[r2SCAN+rVV10] Cs₃Cu₂HgCl₉ (P3̄m1, trigonal): volume = 25.3 Å³ per atom
[AM05] K₂Na₂MgZn₃P₄ (Fmm2, orthorhombic): volume = 21.5 Å³ per atom
[r2SCAN+rVV10] Mg₃Se₄ (P4̄2₁m, tetragonal): volume = 24.6 Å³ per atom
[r2SCAN] Zr₂Ru (Cmcm, orthorhombic): volume = 19.1 Å³ per atom
[r2SCAN] V₄Mn₃Ir (Pmmm, orthorhombic): volume = 13.7 Å³ per atom
[r2SCAN] Ra₂CuHgO₄ (P4/mmm, tetragonal): volume = 19.2 Å³ per atom
[r2SCAN+rVV10] K3HoBr6 (P21/c): volume = 34.3 Å³ per atom
[PET-OMAD-S (machine-learned potential)] InAlPSb (Pmm2, orthorhombic): volume = 26.8 Å³ per atom
[r2SCAN+rVV10] Ca₂YGaTe₅ (Cmc2₁, orthorhombic): volume = 31.0 Å³ per atom
[BLYP] SrIn2 (I41/amd): volume = 35.3 Å³ per atom
[PBEsol] Ca₄Ag₃Ge (R3̄m, rhombohedral), uniaxially strained by -0.8% along [112̄0]: volume = 23.6 Å³ per atom
[r2SCAN] Ni2PdIn2 (P3m1): volume = 16.4 Å³ per atom
[PBEsol] Sm2FeGe4 (Amm2): volume = 19.7 Å³ per atom
[r2SCAN] KZnH₃ (Pnma, orthorhombic): volume = 15.5 Å³ per atom
[r2SCAN] FeCo₄Zn₂ (Cmmm, orthorhombic): volume = 12.2 Å³ per atom
[SevenNet-l3i5+D3(BJ) (machine-learned potential)] C4F6 (R-3m), +2% biaxial strain in the (0001) plane: volume = 13.5 Å³ per atom
[TM] Nb₂TaMo₃ (P4mm, tetragonal): volume = 16.6 Å³ per atom
[r2SCAN] rocksalt sodium hydride: volume = 13.8 Å³ per atom; vs experiment: volume = 14.53 Å³/atom (diffraction)
[r2SCAN] InRuO₃ (P31c, trigonal): volume = 11.7 Å³ per atom
[PBEsol] Sr2MgZnN (P4/mmm): volume = 23.3 Å³ per atom
[PBEsol] Ga (R-3m), -2.25% biaxial strain in the (0001) plane: volume = 21.2 Å³ per atom; vs experiment: unstrained Ga (Cmcm): volume = 18.68 Å³/atom (257 K, diffraction)
[r2SCAN] Ca₂Mg₃Cd (P6₃/mmc, hexagonal): volume = 26.9 Å³ per atom
[vdW-DF3-opt2] L10 PtHg: volume = 17.6 Å³ per atom; vs experiment: volume = 16.88 Å³/atom (diffraction)
[r2SCAN] ZrIrIn (Pnma, orthorhombic): volume = 19.7 Å³ per atom